## β-Sr$_{2}$GeN$_{2}$
r2SCAN + spin-orbit coupling results
remark: The undoped crystal's own electrons and holes change the coefficient by 10 μV/K or more up to 10²⁰ per cm³ at 300 K, up to 10²⁰ at 600 K and up to 10²⁰ at 900 K, and the second set's often at heavier doping and lower temperature too. Those values, of which some even have their sign reversed, hang on the overlap, and on giving electrons and holes the same relaxation time. r2SCAN can close a real gap. HSE06 gives these bands a gap of 0.01 eV
undoped thermopower at 600 K with ∇T along c: -11 uV/K
undoped thermopower at 900 K with ∇T along c: -10 uV/K

## monoclinic BaTi$_{2}$F$_{10}$ (C2/c), substitutional Y on the Ba site
HSE06 results
remark: further charges may be stable
(0/+) defect level above the top of the valence band: 5.13 eV
(0/+) defect level below the bottom of the conduction band: 1.07 eV

## alpha-hafnium nitride bromide, T = 600 K
r2SCAN+rVV10 results
100 × F$_{cubic}$/F$_{harmonic}$ at classical thermal displacements: 18
four-phonon scattering as a percentage of all scattering of heat-carrying phonons: 23
off-diagonal contribution to lattice thermal conductivity in percent: 3

## Ta4VRu5 (P4/mmm)
r2SCAN results
bulk modulus B$_{0}$: 261 GPa

## monoclinic SnGe$_{2}$F$_{6}$ (C2/c), electrons as charge carriers
r2SCAN + spin-orbit coupling results
Seebeck coefficient S at T = 600 K and doping concentration 1e+18 cm⁻³: -657 uV/K
Seebeck coefficient S at T = 600 K and doping concentration 1e+19 cm⁻³: -459 uV/K
Seebeck coefficient S at T = 600 K and doping concentration 1e+20 cm⁻³: -266 uV/K
Seebeck coefficient S at T = 600 K and doping concentration 1e+21 cm⁻³: -102 uV/K

## tetragonal LaCu$_{2}$Au (P4/mmm), fixed LaPd$_{2}$Au cell
PET-OMAD-S (machine-learned potential) results
remark: without LO-TO splitting
highest Γ-point phonon frequency: 136 cm-1

## Co2ZnSn (Fm-3m)
PET-OMat-S (machine-learned potential) results
remark: without LO-TO splitting
highest Γ-point phonon frequency: 216 cm-1

## monoclinic AgCrHfS$_{4}$ (P2/m)
r2SCAN shifted to the HSE06 gap results
calculated absorption onset relative to the band gap: 0.12 eV
energy at which direct absorption first reaches 10 per micrometre: 2.35 eV
α at 589 nm (direct transitions only): 2.7 per μm
photovoltaic efficiency limit of a 0.5 μm film from direct optical transitions: 23.2 %

## cubic Ba$_{2}$PtZrO$_{6}$ (Fm-3m)
r2SCAN results
electron DOS mass m$_{de}$: 4.1 m₀
N$_{c}$ at room temperature: 2.1e+20 cm^-3
energy separation to the next conduction band: 0.00 eV
hole eff. mass: 2.5 m₀
m$_{dh}$*: 11 m₀
effective density of states for holes at room temperature: 9.1e+20 cm^-3

## KBiTe2 (R-3m)
r2SCAN+rVV10 shifted to the HSE06 gap results
ordinary refractive index at 589 nm: 5.15
real part of the refractive index for E ∥ c at 589 nm: 3.78

## monoclinic magnesium tetrafluoroborate (Mg(BF$_{4}$)$_{2}$) (C2/m)
r2SCAN+rVV10 results
magnitude of C$_{Q}$(B): 0.790 MHz
highest pure quadrupole resonance frequency of boron: 0.395 MHz

## monoclinic Se$_{2}$S (C2)
r2SCAN+rVV10 results
electron effective mass: 0.38 m₀

## beta-Ga2O3 (C2/m), Ge on Ga's site next to N on O's site
HSE06 results
binding energy E$_{b}$ (Ge$_{\mathrm{Ga}}$ (q = +1) + N$_{\mathrm{O}}$ (q = +1) ⇌ (Ge$_{\mathrm{Ga}}$-N$_{\mathrm{O}}$) (q = +2), energy cost of separating the pair): -0.42 eV
binding energy E$_{b}$ (Ge$_{\mathrm{Ga}}$ (q = +1) + N$_{\mathrm{O}}$ (q = 0) ⇌ (Ge$_{\mathrm{Ga}}$-N$_{\mathrm{O}}$) (q = +1), energy cost of separating the pair): 0.12 eV
binding energy E$_{b}$ (Ge$_{\mathrm{Ga}}$ (q = +1) + N$_{\mathrm{O}}$ (q = -1) ⇌ (Ge$_{\mathrm{Ga}}$-N$_{\mathrm{O}}$) (q = 0), energy cost of separating the pair): 0.84 eV

## orthorhombic Pd$_{2}$Pt$_{2}$Ni$_{3}$ (Cmmm), fixed Co$_{2}$Pt$_{2}$Ni$_{3}$ cell
PBEsol results
D(E) averaged from about 0.2 eV below to about 0.2 eV above E$_{F}$: 1.535 states/eV per atom
spin polarization P close to the Fermi level: -44.22 %
maximum spin magnetic moment on a single atom: 0.666 Bohr magnetons

## monoclinic CaLaGa$_{3}$O$_{7}$ (P2$_{1}$)
r2SCAN results
electronic contribution to the dielectric constant from r2SCAN: 3.45

## triclinic C$_{7}$H$_{9}$NO$_{4}$S (P-1)
r2SCAN+rVV10 shifted to the HSE06 gap results
n (λ = 589 nm, E at 34° to c): 1.59
RI at 589 nm (vibration direction 43° from b): 1.84
n (λ = 589 nm, E at 60° to c): 1.93

## monoclinic Ge$_{3}$SiC (C2/m), substitutional P on the C site, 1-in-6 replacement
HSE06 results
D(E) averaged from about 0.4 eV below to about 0.4 eV above E$_{F}$: 0.067 states/eV per atom

## rhombohedral PtV$_{2}$Ge$_{4}$ (R-3m)
LDA results
net magnetic moment μ: 0.0 μB/atom

## Zr3C2Cl2 (P63mc)
r2SCAN results
crystal density: 5.07 g/cc
energy relative to the most stable decomposition products: -14 meV/atom
cohesion energy: 6.51 eV/atom
electronic density of states at the Fermi level N(E$_{F}$): 0.19 per eV per atom

## monoclinic La$_{2}$N$_{2}$S (C2/c)
HSE06 results
calculated minimum direct band gap: 1.38 eV
calculated E$_{g}$^SOC: 1.25 eV

## tetragonal Hf$_{2}$FePdSb$_{2}$ (I-42d), electrons as charge carriers
r2SCAN + spin-orbit coupling results
remark: The undoped crystal's own electrons and holes change the coefficient by 10 μV/K or more up to 10¹⁹ per cm³ at 900 K, and the second set's often at heavier doping and lower temperature too. Those values hang on the gap, and on giving electrons and holes the same relaxation time. HSE06 gives these bands a gap of 1.20 eV
(S²σ/τ)_max at room temperature: 8.3 ×10¹⁰ W/(m K² s)
(S²σ/τ)_max at T = 600 K: 30 ×10¹⁰ W/(m K² s)
(S²σ/τ)_max at T = 900 K: 56 ×10¹⁰ W/(m K² s)

## Sr2Sb2O2S3 (C2/m)
r2SCAN results
energy separation between the two highest valence bands: 1.65 eV

## monoclinic RbCu$_{2}$F$_{7}$ (C2/c)
r2SCAN results
electric field gradient (EFG) V$_{zz}$ at rubidium nuclei: -1.63 ×10²¹ V/m²
Rb-site field-gradient asymmetry parameter: 0.66
magnitude of C$_{Q}$(Rb): 5.26 MHz
highest pure quadrupole resonance frequency of rubidium: 2.82 MHz
electric field gradient (EFG) V$_{zz}$ at copper nuclei: -26.5 ×10²¹ V/m²
Cu-site field-gradient asymmetry parameter: 0.02

## trigonal MgZn$_{2}$P$_{2}$ (P-3m1)
r2SCAN results
Zn–P nearest-neighbor distance: 2.40 Å
Mg–P nearest-neighbor distance: 2.76 Å

## tetragonal Ba$_{2}$SrSc$_{2}$O$_{6}$ (I4/mmm)
r2SCAN results
E$_{form}$: -3.4 eV/atom

## zinc-blende mercury selenide
MS-PBEl results
volume per atom: 30 Å³ per atom
observed: volume = 28.15 Å³/atom (diffraction)

## monoclinic FePt$_{3}$ (C2/m)
r2SCAN results
magnitude of the spin contribution to the iron magnetic moment in the presence of SOC: 3.40 Bohr magnetons

## tetragonal MnAm$_{2}$O$_{2}$Se$_{2}$ (P-4m2)
r2SCAN results
cohesion energy: 4.94 eV/atom
crystal density: 8.68 g/cc
ΔE$_{f}$ with SOC: -2.337 eV/atom

## Er2OS2 (P21/c)
r2SCAN results
bulk modulus B$_{0}$: 103 GPa

## RbCdPO4 (I-4)
r2SCAN results
lowest zone-center optical phonon frequency (negative if imaginary): -36.54 cm-1
mean electronic dielectric constant ε$_{∞}$: 2.389
directionally averaged long-wavelength refractive index: 1.546
signed birefringence (n$_{ε}$ − n$_{ω}$): -0.011

## P2S7U (Fddd)
r2SCAN+rVV10 results
modulus of rigidity (G): 11.3 GPa
tensile modulus: 27.9 GPa
ν: 0.24
crystal density: 3.39 g/cc
bulk modulus of elasticity: 15.8 GPa
A$_{U}$: 1.6

## F-43m ZnSe(110) on Fm-3m K2Te(110)
r2SCAN+rVV10 with HSE06 band edges results
valence band offset of ZnSe with respect to K$_{2}$Te: 0.536 eV
conduction band offset of ZnSe with respect to K$_{2}$Te: 0.0964 eV